Computed values

Formula & Space group & System & Method & Remark & Theoretical E$_{g}$ [eV] & observed \\
\hline
CdPb4Se3Te2 & Cm & - & HSE06 & - & 1.0 & - \\
tetragonal Ga$_{2}$Te$_{5}$ & I4/m & +3% uniaxial strain along [100] & r2SCAN & - & 1.3 & Ga2Te5 (I4/m): smallest direct gap = 1.36 eV (film, optical absorption corrected for scattering) \\
tetragonal PTa & I4$_{1}$md & -0.8% uniaxial strain along [110] & HISS+SOC & - & 0.0 & unstrained PTa (I41md): band gap = 0 eV (metallic, no gap) \\
hexagonal Ag$_{3}$InSn$_{2}$ & P6/mmm & - & r2SCAN & - & 0.0 & - \\
K3NaRu2O8 & C2/c & - & HSE06 & - & 2.5 & - \\
Hf$_{0.024}$Ge$_{0.976}$O$_{2}$ & P4$_{2}$/mnm & randomly mixed alloy & HSE06 & - & 3.7 & - \\
C10H13NO5Rh & P-1 & - & HSE06 & - & 3.8 & - \\
orthorhombic S$_{5}$TeW$_{3}$ & Pnma & - & r2SCAN & - & 1.4 & - \\
Mg2Zn2InNS4 & P3m1 & - & HSE06 & - & 0.0 & - \\
rhombohedral AlBe$_{3}$CuO$_{5}$ & R$\bar{3}$m & - & DD-r²SCANH with spin-orbit coupling & - & 4.6 & - \\
orthorhombic GeRuSm & Pnma & - & r2SCAN & 4f levels left out & 0.0 & - \\
triclinic Ba$_{12}$MoO$_{28}$Ru$_{3}$ & P1 & - & HSE06 & - & 0.5 & - \\